Simulation summary

r2SCAN meta-GGA gives Ba₂CaCu₃F₁₄ (C2/c) an ω_max of 563 cm^-1, an ωLO,max at Γ of 562 cm^-1, a phonon band center of 258 cm^-1, a Debye temperature from the mean phonon frequency of 494 K, a largest gap in the phonon spectrum of 12 cm^-1 and a zero-point vibrational energy of 47.9 meV/atom.

r2SCAN meta-GGA gives SrCo₂Al₉ (P6/mmm) an ω_max of 481 cm^-1, a phonon band center of 248 cm^-1, a Debye temperature from the mean phonon frequency of 476 K, a largest gap in the phonon spectrum of 110 cm^-1, a zero-point vibrational energy of 46.1 meV/atom and a heat capacity per unit mass at constant volume and 298 K of 0.586 kJ/(kg K). When it is measured, the Debye temperature is 436 K (calorimetric, relaxation calorimetry).

r2SCAN meta-GGA gives YCoSi₂ (Cmcm) an ω_max of 430 cm^-1, a phonon band center of 233 cm^-1, a Debye temperature from the mean phonon frequency of 446 K, a largest gap in the phonon spectrum of 0 cm^-1, a zero-point vibrational energy of 43.3 meV/atom and a heat capacity per unit mass at constant volume and 298 K of 0.435 kJ/(kg K).

r2SCAN+U gives perovskite cerium scandate an ω_max of 660 cm^-1, a phonon band center of 310 cm^-1, a Debye temperature from the mean phonon frequency of 594 K, a largest gap in the phonon spectrum of 58 cm^-1, a zero-point vibrational energy of 57.6 meV/atom and a heat capacity per unit mass at constant volume and 298 K of 0.435 kJ/(kg K).

r2SCAN meta-GGA predicts that AgIrAsO₆ (P3̄1c) (remark: may be too low, without LO-TO splitting) has an ω_max of 695 cm^-1.

r2SCAN+rVV10 gives La₂TeS₂ (Immm) an ω_max of 325 cm^-1, an ωLO,max at Γ of 325 cm^-1, a phonon band center of 146 cm^-1, a Debye temperature from the mean phonon frequency of 279 K, a largest gap in the phonon spectrum of 9 cm^-1 and a zero-point vibrational energy of 27.1 meV/atom.

r2SCAN meta-GGA gives garnet-type Na₃Li₃Sc₂F₁₂ an ω_max of 633 cm^-1, an ωLO,max at Γ of 633 cm^-1, a phonon band center of 286 cm^-1, a Debye temperature from the mean phonon frequency of 548 K, a largest gap in the phonon spectrum of 49 cm^-1 and a zero-point vibrational energy of 53.1 meV/atom.

r2SCAN meta-GGA predicts that K₂ZnGe₂O₆ (C222₁) has an ω_max of 870 cm^-1, an ωLO,max at Γ of 870 cm^-1, a phonon band center of 334 cm^-1, a Debye temperature from the mean phonon frequency of 641 K, a largest gap in the phonon spectrum of 104 cm^-1 and a zero-point vibrational energy of 62.2 meV/atom.

r2SCAN meta-GGA gives NaSi₂N₃ (Cmc2₁) an ω_max of 1262 cm^-1, an ωLO,max at Γ of 1262 cm^-1, a phonon band center of 538 cm^-1, a Debye temperature from the mean phonon frequency of 1031 K, a largest gap in the phonon spectrum of 72 cm^-1 and a zero-point vibrational energy of 100.0 meV/atom.

r2SCAN+U gives MnGaNbO6 (P42nm) an ω_max of 827 cm^-1, a phonon band center of 395 cm^-1, a Debye temperature from the mean phonon frequency of 758 K, a largest gap in the phonon spectrum of 26 cm^-1, a zero-point vibrational energy of 73.5 meV/atom and a heat capacity per unit mass at constant volume and 298 K of 0.524 kJ/(kg K).

r2SCAN meta-GGA predicts that Ba₃CrO₆ (Cmc2₁) has an ω_max of 932 cm^-1, an ωLO,max at Γ of 931 cm^-1, a phonon band center of 298 cm^-1, a Debye temperature from the mean phonon frequency of 571 K, a largest gap in the phonon spectrum of 384 cm^-1 and a zero-point vibrational energy of 55.4 meV/atom.

r2SCAN meta-GGA predicts that Cu₄P₃Se₄ (P1̄) has an ω_max of 503 cm^-1, a phonon band center of 187 cm^-1, a Debye temperature from the mean phonon frequency of 359 K, a largest gap in the phonon spectrum of 62 cm^-1, a zero-point vibrational energy of 34.8 meV/atom and a heat capacity per unit mass at constant volume and 298 K of 0.378 kJ/(kg K).

r2SCAN meta-GGA predicts that Mg₂(BO₃)F (Pnma) has an ω_max of 1466 cm^-1, an ωLO,max at Γ of 1466 cm^-1, a phonon band center of 492 cm^-1, a Debye temperature from the mean phonon frequency of 943 K, a largest gap in the phonon spectrum of 231 cm^-1 and a zero-point vibrational energy of 91.4 meV/atom.

r2SCAN meta-GGA predicts that LaIr₂Si₂ (I4/mmm) has an ω_max of 404 cm^-1, a phonon band center of 212 cm^-1, a Debye temperature from the mean phonon frequency of 406 K, a largest gap in the phonon spectrum of 138 cm^-1, a zero-point vibrational energy of 39.4 meV/atom and a heat capacity per unit mass at constant volume and 298 K of 0.194 kJ/(kg K).

r2SCAN meta-GGA predicts that Na₄Cd₂Si₃O₁₀ (C2/c) has an ω_max of 1071 cm^-1, an ωLO,max at Γ of 1071 cm^-1, a phonon band center of 399 cm^-1, a Debye temperature from the mean phonon frequency of 765 K, a largest gap in the phonon spectrum of 127 cm^-1 and a zero-point vibrational energy of 74.1 meV/atom.

r2SCAN meta-GGA predicts that Cs₂Al₂O(AsO₄)₂ (P1̄) has an ω_max of 1078 cm^-1, an ωLO,max at Γ of 1077 cm^-1, a phonon band center of 393 cm^-1, a Debye temperature from the mean phonon frequency of 754 K, a largest gap in the phonon spectrum of 178 cm^-1 and a zero-point vibrational energy of 73.1 meV/atom.

r2SCAN meta-GGA gives Sr₂Zr₃O₈ (C2/m) an ω_max of 673 cm^-1, an ωLO,max at Γ of 669 cm^-1, a phonon band center of 329 cm^-1, a Debye temperature from the mean phonon frequency of 631 K, a largest gap in the phonon spectrum of 0 cm^-1 and a zero-point vibrational energy of 61.2 meV/atom.

r2SCAN meta-GGA predicts that Ag₂TiSnS₄ (Pmn2₁) has an ω_max of 453 cm^-1, an ωLO,max at Γ of 451 cm^-1, a phonon band center of 168 cm^-1, a Debye temperature from the mean phonon frequency of 322 K, a largest gap in the phonon spectrum of 109 cm^-1 and a zero-point vibrational energy of 31.2 meV/atom.

r2SCAN meta-GGA gives LaMgSn₂ (I4̄2m) (remark: may be too low, without LO-TO splitting) an ω_max of 215 cm^-1.

r2SCAN meta-GGA predicts that NaSr₃PdO₆ (R3̄c) (remark: may be too low, without LO-TO splitting) has an ω_max of 574 cm^-1.

r2SCAN+U predicts that Bi2MnRuO8 (Cmmm) (remark: may be too low, without LO-TO splitting) has an ω_max of 668 cm^-1.

r2SCAN meta-GGA gives wadeite-type Rb₂SnSi₃O₉ an ω_max of 1162 cm^-1, a phonon band center of 445 cm^-1, a Debye temperature from the mean phonon frequency of 853 K, a largest gap in the phonon spectrum of 177 cm^-1, a zero-point vibrational energy of 82.7 meV/atom and a heat capacity per unit mass at constant volume and 298 K of 0.496 kJ/(kg K).

r2SCAN+U gives CuNi₂(PO₄)₂ (P2₁/c) an ω_max of 1162 cm^-1, a phonon band center of 474 cm^-1, a Debye temperature from the mean phonon frequency of 909 K, a largest gap in the phonon spectrum of 273 cm^-1, a zero-point vibrational energy of 88.1 meV/atom and a heat capacity per unit mass at constant volume and 298 K of 0.581 kJ/(kg K).

r2SCAN meta-GGA gives MnThSe₃ (Cmcm) an ω_max of 254 cm^-1, an ωLO,max at Γ of 254 cm^-1, a phonon band center of 126 cm^-1, a Debye temperature from the mean phonon frequency of 241 K, a largest gap in the phonon spectrum of 8 cm^-1 and a zero-point vibrational energy of 23.3 meV/atom.